1. CsRbInBiI6 (R3): HSE06 theoretical energy gap 1.51 eV
2. gallium phosphate (C222<sub>1</sub>): HSE06 theoretical energy gap 6.63 eV [measured: GaPO4 (P3121): band gap = 7.1 eV]